DFT results

According to HSE06 + spin-orbit coupling, Ag2CdSnTe3S (Cm) has a σ/τ (no doping, third principal direction, T = 300 K) of 1.1e-05 ×10¹⁸ per Ω m s, a σ/τ (no doping, third principal direction, T = 600 K) of 0.0085 ×10¹⁸ per Ω m s and a σ/τ (no doping, third principal direction, T = 900 K) of 0.11 ×10¹⁸ per Ω m s.

At the r2SCAN meta-GGA level, a neutral Ga-on-In antisite (site 1 of 2) in In2Ga2Al3Sb7 (P1) (28-atom cell) shows an average outward displacement of the defect's nearest neighbors of -0.131 Å and a largest host-atom relaxation distance of 0.146 Å.

At the r²SCAN+rVV10 level, C6H7BrO4 (P2_1) shows a stiffness coefficient c11 of 26.2 GPa, a stiffness coefficient c12 of 1.7 GPa, a stiffness coefficient c13 of 0.5 GPa, a stiffness coefficient c22 of 26.5 GPa, a stiffness coefficient c23 of 7.0 GPa and a stiffness coefficient c33 of 24.7 GPa.

According to GGA-PBEsol, BaHfRuAs2 (I-4m2) (remark: without LO-TO splitting) has a top zone-centre optical mode of 240 cm^-1.

At the r2SCAN meta-GGA level, the (221) face of AuCu3-type LaPd3 shows a surface formation energy of 1.34 J/m^2.

According to r2SCAN meta-GGA, Pt2ZnSi2 (C2/m) has a density of states at the Fermi energy of 0.27 per eV per atom.

At the HISS level, Ca2RuNiGe2 (P-4m2) shows a D(E) averaged from about 0.2 eV below to about 0.2 eV above E_F of 0.382 states/eV per atom, a Voigt–Reuss–Hill shear modulus of 46.82 GPa, a VRH Young's modulus of 114.3 GPa, an elastic stiffness coefficient c11 of 168.9 GPa, an elastic stiffness coefficient c12 of 45.67 GPa and an elastic stiffness coefficient c13 of 46.71 GPa.

According to r2SCAN meta-GGA, Sc5Pd2 (Ibam) has an unscreened plasma energy of the conduction electrons of 1.90 eV, a minimum Drude plasma frequency over polarization directions of 1.58 eV, an energy of the lowest-lying plasmon of 12.13 eV, a −ε′/ε″ (633 nm) of 0.20, a solar absorptance of an opaque sample of 48 % and a T_vis of a 10 nm film of 33 %.

At the r2SCAN meta-GGA level, the (011) face of BaGe5 (Imma) (terminated by Ge over Ge and Ge) shows an out-of-plane displacement of outer germanium atoms (positive away from the slab centre) of -0.54 Å.

According to r2SCAN meta-GGA, Li2ZrTeO6 (R3) has a lithium phonon band centre of 355 cm^-1, a zirconium phonon band centre of 223 cm^-1, a tellurium phonon band centre of 264 cm^-1 and an oxygen phonon band centre of 448 cm^-1.

At the r²SCAN+U level, CaZnV2O6 (P-1) shows a hole effective mass at 10° from the a axis of 2.0 m_e, a hole mass 14° off the ab-plane normal of 9.3 m_e and a hole mass 3° off the (010) normal of 47 m_e.

When SiAs (C2/m) is measured, the band gap is 1.45 eV (powder, diffuse reflectance). According to HSE06 hybrid DFT, monoclinic SiAs has a computed bandgap energy of 1.53 eV.

In experiments on Ba2PCl (R-3m), the volume is 35.15 Å³/atom (diffraction). According to HSE06 hybrid DFT, Ba2PCl (R-3m) has a V/N of 35.7 A^3/atom.

According to GGA-PBEsol, Sr2MnO3 (C2/c) ((001) biaxial strain, ε_∥ = +2%, ε_⊥ = 0) (remark: not the ground state) has a computed bandgap energy of 0.35 eV.

According to r²SCAN+U, CuCo2(PO4)2 (P-1) (at 600 K) has a lattice thermal conductivity of 4.5 W m-1 K-1, an isotopically pure lattice thermal conductivity of 4.5 W m-1 K-1, a polycrystalline lattice thermal conductivity (100 nm grain size) of 3.4 W m-1 K-1, a phonon thermal diffusivity of 1.4 mm²/s, a C_V of 3.25 MJ/(m³ K) and a heat-capacity-weighted anharmonic phonon linewidth as a percentage of frequency of 3.5.

According to r²SCAN+rVV10, 3C-Ag(111)/cubic SrN2O6(111) has a minimum interfacial distance of 2.49 Å and an interface dipole potential step ΔV of -0.447 eV.

When Cu2MnSiS4 (Pmn21) is measured, the ordered moment is 4.1 μB (for Mn, give or take 0.1, at 2 K, by neutron diffraction, on a powder). At the r²SCAN+rVV10 level, wurtz-stannite Cu2MnSiS4 shows a maximum atom-resolved spin moment of 4.301 μ_B.

At the r²SCAN+SOC level, the (100) face of LaZr2Ir2 (I4/mmm) (6.8-Å-thick slab) shows a vacuum work function of 3.65 eV.

According to r²SCAN+rVV10, C6H16Cl2GeN8 (C2/c) has a principal component of the electric field gradient at the germanium site of -5.58 ×10²¹ V/m², a (V_xx − V_yy)/V_zz at the Ge site of 0.16, a magnitude of C_Q(Ge) of 26.4 MHz, a highest nuclear quadrupole resonance frequency of germanium of 4.40 MHz, a principal component of the electric field gradient at the chlorine site of 19.2 ×10²¹ V/m² and a (V_xx − V_yy)/V_zz at the Cl site of 0.05.

According to PBEsol0, CaAg2S2 (P-3m1) has a computed widest gap in the density of states around E_F of 2.475 eV and a computed E_LUMO − E_HOMO of 2.475 eV.

According to r2SCAN meta-GGA, CdSiN2 (I-42d) has a B/G of 2.00, a longitudinal sound velocity v_L of 7.35 km s⁻¹, a v_t of 4.02 km s⁻¹, a v_m of 4.48 km s⁻¹, a Debye temperature of 587 K and a glass limit of κ_lat of 1.7 W m-1 K-1.

According to r²SCAN+U, aeschynite-type YCrWO6 (600 K) has an a-axis phonon thermal conductivity κ_ph of 3.5 W m-1 K-1, a lattice thermal conductivity κ_l in the b direction of 4.0 W m-1 K-1 and a lattice thermal conductivity along the c axis of 4.8 W m-1 K-1.

At the HSE06 hybrid DFT level, Eu2(SO4)3 (R-3c) shows a computed bandgap energy of 3.08 eV.

At the r2SCAN meta-GGA level, Fe2Pd8Si (C2/m) shows a net magnetization of 0.75 μB/atom.